In the lab, TiPbO3 (P4mm) at ambient pressure shows a volume of 12.66 Å³/atom (90 K, diffraction). According to DFT-LDA, tetragonal TiPbO3 (under an applied pressure of 20 GPa) has a volume of 11 Å³/atom.